Simulation summary

Crystal; Symmetry; Case; Functional; Remark; Result; expt.
yttrium monophosphide (YP); Fm-3m, #225; -; r²SCAN; without LO-TO splitting; highest-frequency Γ mode without LO–TO splitting 237 cm^-1; -
cubic niobium(IV) carbide; -; biaxial ε∥ = +3%, (001) plane; r²SCAN; -; average volume per atom 12 A^3/atom; unstrained NbC (Fm-3m): volume 11.16 Å³/atom (diffraction)
Co3Si; Fm-3m, #225; j: 0.44, double counting: fixed, kelvin: 600; PBEsol+DMFT at 600 K with J = 0.44 eV and a fixed double counting, paramagnetic; -; "Eg (DMFT, paramagnetic) 0.0 eV; ratio of the DMFT effective mass to the band mass 2.1; Sommerfeld coefficient γ per formula unit from DMFT 97.1 mJ/(mol K²); maximum single-axis long-lived local moment of the paramagnetic phase from DMFT 0.9 μB; largest DMFT instantaneous local moment m_inst along the spin quantisation axis 1.51 μB"; Co3Si (phase not stated): band gap 0 eV (metallic, no gap)
potassium calcium iodide (KCaI3); Cmcm, #63; -; G0W0@r²SCAN (with r²SCAN's spin-orbit coupling added); -; "theoretical Eg^dir (G0W0+SOC) 6.09 eV; theoretical Eg,dir − Eg (G0W0+SOC) 0.14 eV"; -